DFT results

| formula | symmetry | system | functional | remark | result | measured |
|---|---|---|---|---|---|---|
| pentacene | #4 | substitutional aluminum on the carbon site, site 2a at 0.45 0.62 0.85, in equilibrium with the phases into which the crystal would decompose | r²SCAN+rVV10 with HSE06 band edges | - | defect formation energy at the valence band maximum (q = +1) 3.11 eV; defect formation energy at the valence band maximum (q = 0) 3.14 eV; defect formation energy at the valence band maximum (q = -1) 5.09 eV | - |
| trigonal yttrium oxide fluoride | - | - | hybrid DFT (HSE06) | - | computed smallest valence-to-conduction band separation at the same k-point 6.66 eV | band gap = 7.2 eV (powder) |
| CaBiO2At | #107 | - | DFT (r2SCAN) | - | Ca-site Vzz 2.71 ×10²¹ V/m²; asymmetry parameter η of the Ca EFG tensor 0.00; Ca quadrupolar coupling constant CQ (absolute value) 2.67 MHz; highest ν_NQR(Ca) 0.573 MHz; Bi-site Vzz -16.3 ×10²¹ V/m²; asymmetry parameter η of the Bi EFG tensor 0.00 | - |
| In7GaTe3Se5 | #156 | - | MACE-MPA-0+D3(BJ) (machine-learned potential) | - | cell volume per atom 31.4 Å3/atom | - |
| a-ZrO2–crystalline Ti3Zn interface | - | - | r²SCAN with HSE06 band edges | a learned potential made the glass; doubtful | Schottky barrier Φp 4.134 eV | - |
| Cu3In2GaSe6 | #5 | - | DFT (r2SCAN) | - | energy above the hull (EAH) 4 meV atom⁻¹; E_coh 3.43 eV per atom; mass per unit volume 5.65 g/cc | - |
| LaGa3O6 | #62 | - | DFT (r2SCAN) | - | magnetic moment per atom 0.00 μ_B/atom | - |
| Na2CuSe2 | #36 | - | DFT (r2SCAN) | - | absorption cross section per particle volume (C_abs/V) for a small sphere immersed in water, 400 to 700 nm 9.4 μm²/μm³; absorption cross section per particle volume (C_abs/V) for a small sphere immersed in water, 700 to 1350 nm 22 μm²/μm³ | - |
| Rh2Pt5 | #12 | - | DFT (r2SCAN) | - | N_4d(EF) of Rh in states/(eV·Rh atom) 1.50; N_5d(EF) of Pt in states/(eV·Pt atom) 1.05 | - |
| W-Ni-P-B glass (25 at.% Ni, 25 at.% P and 15 at.% B, balance W) | - | - | DFT (r2SCAN) | a learned potential made the glass | harmonic vibrational heat capacity per unit mass at 100 K 0.134 kJ/(kg K); harmonic vibrational heat capacity per unit mass at 150 K 0.181 kJ/(kg K); harmonic vibrational heat capacity per unit mass at 200 K 0.210 kJ/(kg K); harmonic vibrational heat capacity per unit mass at 250 K 0.229 kJ/(kg K); harmonic vibrational heat capacity per unit mass at room temperature 0.242 kJ/(kg K); harmonic vibrational heat capacity per unit mass at 400 K 0.257 kJ/(kg K) | - |
| Fe6CoGe | #225 | - | DFT (r2SCAN) | - | cell volume per atom 12.0 Å3/atom | - |
| zirconium disulphide | #166 | substitutional erbium on the zirconium site, in the growth that favours it most | r²SCAN+rVV10 with HSE06 band edges | - | defect formation energy at the valence band maximum (q = +1) 2.31 eV; defect formation energy at the valence band maximum (q = 0) 1.77 eV; defect formation energy at the valence band maximum (q = -1) 1.79 eV | - |
| C14H12O2Se | C2/c | - | r²SCAN+rVV10 | - | effective electron mass at 9° to the a direction 2.7 m_0; electron effective mass along b 3.6 m_0; conduction-band effective mass at 9° from the normal to the (001) plane 12 m_0 | - |
| Ni12GaAs3 | #123 | - | DFT (r2SCAN) | - | number of 4s electrons per arsenic atom in filled states 1.7; normalized first moment of the occupied As 4s projected density of states about EF -12.84 eV; number of 4p electrons per arsenic atom in filled states 3.7; normalized first moment of the occupied As 4p projected density of states about EF -5.98 eV | - |
| MgNi7As2 | #139 | - | DFT (r2SCAN) | - | absorptive part of the interband relative permittivity at 0.5 eV 56; absorptive part of the interband relative permittivity at 0.75 eV 52; absorptive part of the interband relative permittivity at 1 eV 48; absorptive part of the interband relative permittivity at 1.25 eV 39; absorptive part of the interband relative permittivity at 1.5 eV 28; absorptive part of the interband relative permittivity at 2 eV 19 | - |
| Ta2Te2Se | #12 | - | r²SCAN+rVV10 | - | number of 4p electrons per selenium atom in filled states 4.4; normalized first moment of the occupied Se 4p projected density of states about EF -3.57 eV | - |